First-principles data

Crystal, Space group, Case, Functional, Remark, Result, measured
Al1 Cu1 S1 Te1, "Cc, No. 9", electrons as charge carriers, r²SCAN + spin-orbit coupling, -, thermopower S with 1e+18 carriers/cm³ at 900 K -651 μV K⁻¹; thermopower S with 1e+19 carriers/cm³ at 900 K -453 μV K⁻¹; thermopower S with 1e+20 carriers/cm³ at 900 K -263 μV K⁻¹; thermopower S with 1e+21 carriers/cm³ at 900 K -112 μV K⁻¹, -
Co1 La4 Mg1, "F4̄3m, No. 216", -, r2SCAN, -, unscreened Drude plasma energy 1.34 eV; lowest plasmon excitation energy 10.13 eV; plasmonic quality factor −ε1/ε2 at 633 nm 0.48; solar absorptance at zero transmittance 33 %; T_vis of a 10 nm film 22 %; mean imaginary part of the interband dielectric function from 800 to 2500 nm 60, -
Cl2 Cu1 K2 O4 S1, "Pnma, No. 62", -, r²SCAN shifted to the HSE06 gap, -, "E_onset (direct absorption, α = 1/μm) 4.46 eV; calculated offset of the absorption onset above the band gap 1.03 eV; E_onset (direct absorption, α = 10/μm) 4.86 eV; direct-transition absorption coefficient α(589 nm) 0.00 per μm; ideal PCE at 0.5 μm absorber thickness (direct transitions only) 0.2 %", -
bixbyite yttria, -, V_O-F_O, HSE06, shallow levels aren't counted, highest stable charge state 3 e; q_min (most negative stable charge) -2 e, -
RbTb2Ag3Te5, Cmcm, -, r²SCAN+rVV10, -, shear elastic modulus 19.6 GPa; Young modulus 50.0 GPa; Poisson's ratio σ 0.28; D_calc 6.83 g cm⁻³; modulus of hydrostatic compression 36.9 GPa; AU 0.29, -
Ca2 Ir1 Li3 O6, "C2/m, No. 12", -, r2SCAN, -, Js 0.17 T, -
Cl3 In1 K2, "Pmmn, No. 59", -, r²SCAN+rVV10, -, conduction-band effective mass 1.40 m₀, -
Zn4GaAl5S12, P1, -, "derived from HSE06, and from the study of self-trapping (r²SCAN, with the carrier's self-interaction removed), with any spin-orbit correction", -, calculated Eg (incl. any SOC shift) − STH level depth 1.73 eV, -
Ag1 Au1 Te1, "C2/m, No. 12", -, r2SCAN, doubtful: it relaxed to a cell whose proportions differ from the given one's by over 8%, DOS near EF (about ±0.2 eV) 0.105 states/eV per atom; Hill shear modulus 11.69 GPa; Hill Young's modulus EH 31.21 GPa; VRH Poisson's ratio 0.335; polycrystalline longitudinal sound velocity 2.236 km s⁻¹; transverse sound velocity vt of the polycrystalline aggregate 1.115 km s⁻¹, -
Co2Ni9Ga, P4/mmm, -, r2SCAN, -, Co 3d PDOS at EF (states/eV/Co atom) 0.81; Ni 3d PDOS at EF (states/eV/Ni atom) 0.69; Ga 4s PDOS at EF (states/eV/Ga atom) 0.055; Ga 4p PDOS at EF (states/eV/Ga atom) 0.17, -
LiNbO3-type FeScO3, R3c, -, r2SCAN, -, TN 630 K; mean-field critical temperature 857 K; Curie–Weiss temperature -791 K; spin-wave bandwidth 96 meV; speed of the fastest magnons 34 km s⁻¹, Néel temperature = 545 K
As1 Sb2 Se2, "C2/m, No. 12", -, HSE06 + spin-orbit coupling, -, undoped electrical conductivity over relaxation time at 300 K 0.0059 ×10¹⁸ per Ω m s; undoped electrical conductivity over relaxation time at 600 K 0.24 ×10¹⁸ per Ω m s; undoped electrical conductivity over relaxation time at 900 K 1.1 ×10¹⁸ per Ω m s, -